Computed values

r²SCAN+U run on BiCrWO6 in P42nm, at 300 K finished: lattice thermal conductivity along the a axis within a single 100 nm grain = 3.3 W/m-K, lattice thermal conductivity along the b axis within a single 100 nm grain = 3.3 W/m-K, single-grain lattice thermal conductivity κl (c axis, 100 nm grain) = 2.4 W/m-K
DFT (r2SCAN) run on Rb2Mg(TeO3)2 in R-3m finished: formation energy relative to the convex hull = 24 meV atom⁻¹, cohesive energy of the solid = 3.98 eV/atom, density ρ = 4.68 g/cc, ΔEf with SOC = -1.715 eV/atom
PBEsol+SOC run on NaAgMnH6 in #216 (remark: doubtful) finished: me* = 1.04 m₀
r²SCAN+rVV10 run on BaAl2Te4 in #125 finished: per-axis rms displacement of Ba atoms from equilibrium at 0 K = 0.044 Å, per-axis rms displacement of Al atoms from equilibrium at 0 K = 0.055 Å, per-axis rms displacement of Te atoms from equilibrium at 0 K = 0.042 Å
DFT (r2SCAN) run on CuAu-ordered CuInS2 finished: static dielectric constant ε0 = 12.1 [measured: CuInS2 (I-42d): static permittivity = 10.2 (4.2 K, exciton series in photoluminescence)]
HISS run on ordered Ba0.25Sr0.75S(110) slab in #123, 6.1 Å thick film finished: calculated min. direct gap = 3.939 eV
r²SCAN+U run on Mg6ZnMnO8 in #123 finished: formation energy relative to the convex hull = 27 meV atom⁻¹, density ρ = 4.26 g/cc
hybrid DFT (HSE06) run on α-Al2O3 in R-3c, La on Al's site next to Zn on Al's site (remark: the host may rearrange around La_Al–Zn_Al(+2)) finished: Eb (energy released on pairing) for La_Al^{+1} + Zn_Al^{+1} -> (La_Al-Zn_Al)^{+2} = 0.49 eV
DFT-PBEsol run on CrIrCo2(110) slab in #63, 8.8 Å thick film (remark: doubtful) finished: vacuum work function = 5.08 eV
r²SCAN+rVV10 run on ScSb (100)/BaMg2P2 (10-11) interface (remark: this method failed a lab check: work of separation) finished: work of separation = 0.803 J/m²
AFQMC, under hydrostatic pressure run on rock salt CaSe in #225, using the r2SCAN-rVV10 relaxed structure (remark: in a supercell of 8 atoms, carried to the infinite crystal by the RPA) finished: bulk modulus = 52 GPa [measured: bulk modulus = 51 GPa]
DFT (r2SCAN) run on ZrC/AlP (110) metal-semiconductor junction finished: interfacial energy = 1.23 J/m²
r²SCAN+rVV10 run on Cd2PbAs2 in #164 finished: ΔHf = -0.17 eV/atom
r²SCAN with spin–orbit coupling run on Fr2LiGdBr6 in Fm-3m finished: spin magnetization = 0.24 T
TM run on LaMn2Si2 in #139 finished: density of electronic states g(E) within roughly 0.2 eV on either side of the Fermi level = 0.623 states/eV per atom, electron spin polarization in an energy window around EF = -23.59 %, largest local magnetic moment (spin contribution) = 2.024 μB [measured: ordered moment = 2.74 μB (for Mn, 4.2 K, neutron powder diffraction)]
hybrid DFT (HSE06) run on CuGaS2 (110) covered by BeSe (110), fit 2 (remark: this method missed its lab check) finished: valence band offset ΔEv (positive if lower in CuGaS2) = -0.49 eV, conduction band offset ΔEc (positive if lower in CuGaS2) = 0.65 eV
DFT (r2SCAN) run on Ba2MgNb4O9 in #123 finished: mean atomic volume = 13.7 Å^3/atom
DFT (r2SCAN) run on ZrMnSn in #194 finished: interband contribution to ε2 at 3 eV = 13, interband contribution to ε2 at 5 eV = 10
r²SCAN+rVV10 run on amorphous Si60Al40 oxynitride with 31% N (remark: a learned potential made the glass) finished: density ρ = 2.855 g/cc, E = 148.250 GPa, mean cation coordination number = 4.129, average bond distance = 1.739 Å, energy of formation = -2.385 eV/atom
r²SCAN+rVV10 run on a-Bi13.9Al7.5W3.6Te10.7O64.3 (remark: a learned potential made the glass) finished: average Born effective charge of Al = 3.02 e, average Born effective charge of Bi = 4.15 e, average Born effective charge of O = -2.16 e, average Born effective charge of Te = 3.88 e, average Born effective charge of W = 4.88 e
rVV10 run on HCoO2 in #4 (remark: doubtful: it relaxed to a cell whose proportions differ from the given one's by over 8%) finished: calculated Eg = 0.24 eV
hybrid DFT (HSE06) run on Au3F8 in #14 finished: electronic dielectric constant = 3.12, refraction index = 1.77, birefringence Δn = 0.333, reflectance R (hν < Eg) = 0.077, αe = 15.2 Å³ per formula unit
DFT (r2SCAN) run on AgNi2VS4 in P-42m finished: mean atomic volume = 20.7 Å^3/atom
r²SCAN+rVV10 with HSE06 band edges run on P41212 Ti5Si4(100) on Cmcm BaZnOS(110) (remark: this method failed a lab check: a barrier's change between two metals on one substrate) finished: φBn = 1.14 eV, φBp = 2.24 eV
r²SCAN with HSE06 band edges run on Cd5OS4 in #119, nitrogen-for-sulfur substitution (N_S), Wyckoff 4f, x = 0, y = 0.5, z = 0.66 finished: ZPL position for electron capture by a center of charge 0 = 0.93 eV, Franck-Condon shift dFC for capture of an electron by a center of charge 0 = 0.45 eV, mean phonon energy of the q → q − 1 electron-capture transition with q = 0 = 31 meV, lower limit on the Huang–Rhys factor for electron capture by a center of charge 0 = 14.3, classical nonradiative multiphonon (NMP) barrier for electron capture in charge state 0 = 0.13 eV, Eem (radiative e⁻ capture, initial charge 0) = 0.48 eV
DFT (r2SCAN) run on PdAuZn4 in #12 finished: C44 = 59.0 GPa, C55 = 39.8 GPa, C66 = 66.1 GPa, C15 = -7.6 GPa, C25 = -0.4 GPa, C35 = 18.6 GPa
DFT (r2SCAN) run on LaSc3Pt2 in #26 finished: (ρλ)_max (worst transport axis) = 46.6 ×10⁻¹⁶ Ω m²
PET-OMat-S+D3(BJ) (machine-learned potential) run on BiSb3Se4Te2 in Pm finished: bulk modulus = 36 GPa
r²SCAN, an upper bound run on Ba2BiSbO6 in R-3 finished: ferroelectric double-well depth = 0.0 meV atom⁻¹, polarization switching barrier = 0.0 meV atom⁻¹
DFT (r2SCAN) run on La2Fe2Si2N in #12 finished: volume scaling exponent of the magnetic moment = 1.25, bulk modulus of elasticity = 82.3 GPa
hybrid DFT (HSE06) run on HfVGa in P4/nmm finished: calculated Eg = 0.00 eV
DFT (r2SCAN) run on CuOsF6 in #148 finished: mean atomic volume = 12.7 Å^3/atom